Calculated properties

| Compound | Space group | Case | Functional | Result | experimental value |
|---|---|---|---|---|---|
| Gd₃InO₆ | No. 206 | - | HSE06 | computed band gap 3.6 eV | - |
| CuTa₄Se₈ | No. 194 | - | r²SCAN | field gradient Vzz (Cu) 1.28 ×10²¹ V/m²; field gradient's asymmetry (Cu) 0.00; quadrupole coupling size (Cu) 6.81 MHz; highest NQR line (Cu) 3.41 MHz | - |
| TaTe₂ | No. 42 | - | MS1 | computed band gap 0.0 eV | TaTe2 (C2/m): band gap 0 eV (metallic, no gap) |
| cubic AgIn₅S₈ | - | Sn substituting for In (Sn_In), reduced coordinates (0.63, 0.63, 0.63), position 16e | HSE06 | transition level above valence band (+1/0) 0.94 eV; transition level below conduction band (+1/0) 0.01 eV | - |
| Sc₆CuSe₂ | No. 189 | - | r²SCAN | states at the Fermi level 0.95 per eV per atom | - |
| KLiCd₃O₄ | No. 8 | - | r²SCAN | electron mass (at 11° from c) 0.27 m_e; electron mass (along b) 0.29 m_e; electron mass (at 11° from the normal to the bc plane) 0.31 m_e | - |
| K₃Y₂InS₆ | No. 12 | - | r²SCAN+rVV10 | nearest neighbours (In–S) 2.69 Å; nearest neighbours (Y–S) 2.75 Å; nearest neighbours (K–S) 3.14 Å | - |
| wurtzite BP | P63mc | - | r²SCAN + spin-orbit coupling | undoped Seebeck coefficient (a, 600 K) -3 μV/K; undoped Seebeck coefficient (a, 900 K) -96 μV/K; undoped Seebeck coefficient (c, 600 K) -436 μV/K; undoped Seebeck coefficient (c, 900 K) -274 μV/K | - |
| Cs₄ZrTe₄ | No. 137 | - | r²SCAN+rVV10 | nearest neighbours (Zr–Te) 2.74 Å; nearest neighbours (Cs–Te) 3.85 Å | - |
| Au₃BiSe₄ | No. 121 | - | PBEsol | reflectance at 589 nm 43.06 %; refractive index at 589 nm 2.692; extinction coefficient at 589 nm 2.298; refractive index at 193 nm 1.801; extinction coefficient at 193 nm 1.721 | - |
| InBr3 | P-3 | - | r²SCAN | formation energy -1.0 eV per atom | InBr3 (C2/m): formation enthalpy -97.2 kcal/mol (298 K) |
| CsNpSe₂ | No. 194 | - | r²SCAN+rVV10 | mean electron effective mass 0.45 electron masses | - |
| ZnMn2O4 | Fddd | - | r²SCAN+U | electron density of states mass 2.1 m_e; effective density of conduction states at 300 K 7.4e+19 per cm³; distance to the next conduction band of its spin 0.08 eV; hole mass 2.2 m_e; hole density of states mass 5.1 m_e; effective density of valence states at 300 K 2.9e+20 per cm³ | - |
| copper metaborate CuB₂O₄ | - | - | r²SCAN+U | shear modulus 114 GPa; Young's modulus 286 GPa | - |
| Tb₂TiO₅ | No. 62 | temperature: 600 K | r²SCAN | median free path (heat carriers) 33 nm; median speed (heat carriers) 3.0 km/s; median lifetime (heat carriers) 9.7 ps | - |
| Cs₂CeHoSe₄ | No. 164 | - | r²SCAN+rVV10 | site moments without the 4f moments of Ho (Ce) 1.00 μB | - |
| Lu₃ScO₆ | No. 148 | negative charge carriers (e⁻) | HSE06 + spin-orbit coupling | highest power factor over relaxation time (300 K) 2.7 ×10¹⁰ W/(m K² s); highest power factor over relaxation time (600 K) 7.5 ×10¹⁰ W/(m K² s); highest power factor over relaxation time (900 K) 13 ×10¹⁰ W/(m K² s) | - |
| K₃Ta₂AsSe₁₁ | No. 9 | - | HSE06+D3 | computed band gap 1.9 eV | - |
| HgGeSe | C2/m | - | r²SCAN+rVV10 | formation energy 0.0 eV per atom | - |
| Fr₂TcBr₆ | No. 225 | - | r²SCAN + spin-orbit coupling | magnetic anisotropy constant 0.025 MJ/m³; magnetic anisotropy energy 0.048 meV per magnetic atom | - |
| Ba₂LuIrO₆ | No. 225 | - | r²SCAN | Curie temperature 265 K; mean field temperature 341 K; Curie Weiss temperature 341 K; magnon bandwidth 124 meV | - |
| MgPdZn | Imma | - | r²SCAN | mean Bader charge (Mg) 1.56 e; mean Bader charge (Pd) -1.40 e; mean Bader charge (Zn) -0.16 e | - |
| Rb2ThSi3O9 | P63/m | - | r²SCAN | energy above hull 0.0 meV/atom; cohesive energy 6.25 eV/atom; density 4.25 g/cm³; formation energy with spin-orbit coupling -3.120 eV/atom | - |
| Ti₃NiPd₂Ge₃ | No. 38 | uniaxial ε_[100] = +4.5%, ε⊥ = 0 | HSE06 | density of states within about 0.2 eV of the Fermi level 0.314 states/eV per atom; energy relative to the unstrained cell 20.71 meV/atom; uniaxial stress, positive in tension 9.687 GPa | - |